| compound | space group | method | result | experimental value |
|---|---|---|---|---|
| Hg2CdSe3 | #9 | r²SCAN+rVV10 | modulus of elasticity in shear 13 GPa; modulus of elasticity 36 GPa | - |
| SrTl2 | P63/mmc | r2SCAN | modulus of elasticity in shear 20.9 GPa; modulus of elasticity 52.0 GPa; negative ratio of transverse to axial strain 0.24; mass density 8.72 g cm⁻³; hydrostatic bulk modulus 32.7 GPa; AU 0.52 | - |
| Ba4Au3Ga | Pmm2 | r²SCAN+rVV10 | modulus of elasticity in shear 12 GPa; modulus of elasticity 32 GPa | - |
| Hf9W4Se | P63/mmc | r2SCAN | modulus of elasticity in shear 63.9 GPa; modulus of elasticity 167 GPa; negative ratio of transverse to axial strain 0.30; mass density 14.1 g cm⁻³; hydrostatic bulk modulus 140 GPa; AU 0.25 | - |
| TaVSi | #62 | r2SCAN | modulus of elasticity in shear 131 GPa; modulus of elasticity 328 GPa; negative ratio of transverse to axial strain 0.25; mass density 9.94 g cm⁻³; hydrostatic bulk modulus 221 GPa; AU 0.63 | - |
| Zr2SBr2 | #166 | r²SCAN+D4 | modulus of elasticity in shear 27 GPa; modulus of elasticity 68 GPa | - |
| TaNbV2O6 | R3 | r²SCAN+U | modulus of elasticity in shear 70.1 GPa; modulus of elasticity 186 GPa; negative ratio of transverse to axial strain 0.33; mass density 6.93 g cm⁻³; hydrostatic bulk modulus 179 GPa; AU 1.1 | - |
| Hf2GaN | #194 | r2SCAN | modulus of elasticity in shear 112 GPa; modulus of elasticity 276 GPa; negative ratio of transverse to axial strain 0.23; mass density 11.9 g cm⁻³; hydrostatic bulk modulus 172 GPa; AU 0.08 | - |
| TlGaAs2 | #122 | r²SCAN+rVV10 | modulus of elasticity in shear 32 GPa; modulus of elasticity 82 GPa | - |
| Mg(IO3)2 | P21 | r2SCAN | modulus of elasticity in shear 23.5 GPa; modulus of elasticity 57.2 GPa; negative ratio of transverse to axial strain 0.22; mass density 4.62 g cm⁻³; hydrostatic bulk modulus 26.3 GPa; AU 2.7 | bulk modulus 22.2 GPa (powder, high-pressure XRD) |
| SrCo2GeP | #107 | r2SCAN | modulus of elasticity in shear 53.5 GPa; modulus of elasticity 133 GPa; negative ratio of transverse to axial strain 0.24; mass density 5.99 g cm⁻³; hydrostatic bulk modulus 81.0 GPa; AU 1.0 | - |
| Rh2TiGe | #139 | r2SCAN | modulus of elasticity in shear 78.6 GPa; modulus of elasticity 211 GPa; negative ratio of transverse to axial strain 0.34; mass density 9.62 g cm⁻³; hydrostatic bulk modulus 222 GPa; AU 1.2 | - |
| HfTa2 | #194 | r2SCAN | modulus of elasticity in shear 31 GPa; modulus of elasticity 87 GPa | - |
| La6MgZn | #139 | r2SCAN | modulus of elasticity in shear 19.4 GPa; modulus of elasticity 48.2 GPa; negative ratio of transverse to axial strain 0.24; mass density 5.67 g cm⁻³; hydrostatic bulk modulus 31.1 GPa; AU 1.6 | - |
| perovskite CdVO3 | #62 | r²SCAN+U | modulus of elasticity in shear 93 GPa; modulus of elasticity 242 GPa | - |
| Sr2Mn(PO4)(P2O7) | #14 | r²SCAN+U | modulus of elasticity in shear 41.9 GPa; modulus of elasticity 104 GPa; negative ratio of transverse to axial strain 0.24; mass density 3.85 g cm⁻³; hydrostatic bulk modulus 66.4 GPa; AU 0.36 | - |